Q: What does DFT (r2SCAN) give for double perovskite Sr2LuBiO6?
A: The volume is 15 Å³/atom.

Task: estimate the DFT (PBEsol) result for monoclinic In2Ga2P3Sb (Cm) (under biaxial strain of -1.5% in the (010) plane).
Answer: volume 24 Å³/atom

Q: What does DFT (r2SCAN) give for monoclinic Ca15Eu(O2)16 (C2)?
A: The volume is 12 Å³/atom.

Task: estimate the DFT (r2SCAN) result for tetragonal CaAu4Al3 (P4/mmm).
Answer: volume 20 Å³/atom

Task: estimate the DFT (r2SCAN) result for Ho2Fe3Al (R-3m).
Answer: volume 17 Å³/atom

Task: estimate the DFT (PBEsol) result for KReF6 (Fm-3m).
Answer: volume 23 Å³/atom

Q: What does DFT (PBEsol) give for WCu5 (Amm2)?
A: The volume is 12 Å³/atom.

Task: estimate the r2SCAN+U result for Mg4VO5 (P-3m1).
Answer: volume 9 Å³/atom

Task: estimate the DFT (r2SCAN) result for orthorhombic Hf3AlN2 (Immm).
Answer: volume 15 Å³/atom

Q: What does r2SCAN+U give for VO2 (Pmma)?
A: The volume is 10 Å³/atom.
In experiments on VO2 (P21/c), the volume is 9.84 Å³/atom (diffraction).

Q: What does hybrid DFT (HSE06) give for stannite Cu2CdSnSe4 (I-42m)?
A: The volume is 25 Å³/atom.
In the lab, it shows a volume of 24.26 Å³/atom (diffraction).

Task: estimate the rMS-RPBEl result for MgCN2 (R-3m).
Answer: volume 11 Å³/atom